Calculated properties

BaMg2As2 [P-3m1], on the lattice of BaMg2P2
functional: DD-RSH-CAM
calculated band gap: 1.65 eV

RbFe3(CO3)4 [C2]
functional: HSE06
calculated band gap: 0.91 eV

cobaltite (cobalt sulfarsenide)
functional: r²SCAN+rVV10
calculated band gap: 1.11 eV
expt.: band gap = 0.6 eV (cobaltite, 298 K)

AgBiOSe [P4/nmm]
functional: HSE06
calculated band gap: 1.08 eV
expt.: band gap = 0.95 eV (powder, diffuse reflectance)

Ca2(O2)Cl2 [C2/m]
functional: evGW0
calculated band gap: 7.04 eV

indium oxide [C2/m]
functional: HSE06
calculated band gap: 2.05 eV
expt.: In2O3 (Ia-3): band gap = 2.93 eV (single crystal, photoelectron spectroscopy)

HgBe3S3Te [R3m]
functional: HSE06
calculated band gap: 0.00 eV

La3PN5 [P-1]
functional: HSE06
calculated band gap: 1.41 eV

NaLiGe2Cl6 [R3]
functional: HSE06
calculated band gap: 4.08 eV

Ba3In2O5Se [P4/mmm]
functional: HSE06
calculated band gap: 1.47 eV

BaNb8O14 [Pbam]
functional: HSE06
calculated band gap: 0.86 eV

InBr2Cl [C2]
functional: r²SCAN+rVV10
calculated band gap: 3.21 eV

CePa3O8 [R-3m]
functional: r2SCAN
calculated band gap: 0.00 eV

AgInTe1.8Se0.2 [I-42d], statistically disordered mixed crystal
functional: HSE06
calculated band gap: 0.95 eV

K2NaH2F [Cm], -1.2% biaxial strain in the (001) plane
functional: PBEsol+D3(BJ)
calculated band gap: 3.19 eV

RbInBr3 [Imm2]
functional: HSE06
calculated band gap: 3.58 eV

TlTmS2 [R-3m]
functional: HSE06
remark: 4f levels left out
calculated band gap: 1.85 eV

Y3Pt2Zn3 [Cmcm]
functional: r2SCAN
calculated band gap: 0.00 eV

Cs2TlFeF6 [Fm-3m]
functional: HSE06
calculated band gap: 3.94 eV

C26H26Br2N2S3 [P-1]
functional: PBEsol+D3(BJ)
calculated band gap: 1.01 eV

ZnBeGe2N4 [I-4]
functional: HSE06
calculated band gap: 3.81 eV

beryllium sulfate [I-4]
functional: HSE06
calculated band gap: 9.22 eV

Ba3Er2O5Cl2 [I4/mmm]
functional: GW (G0W0 from r²SCAN)
remark: 4f levels left out
calculated band gap: 5.89 eV

RaO [Fm-3m], no spin
functional: HSE06
calculated band gap: 3.09 eV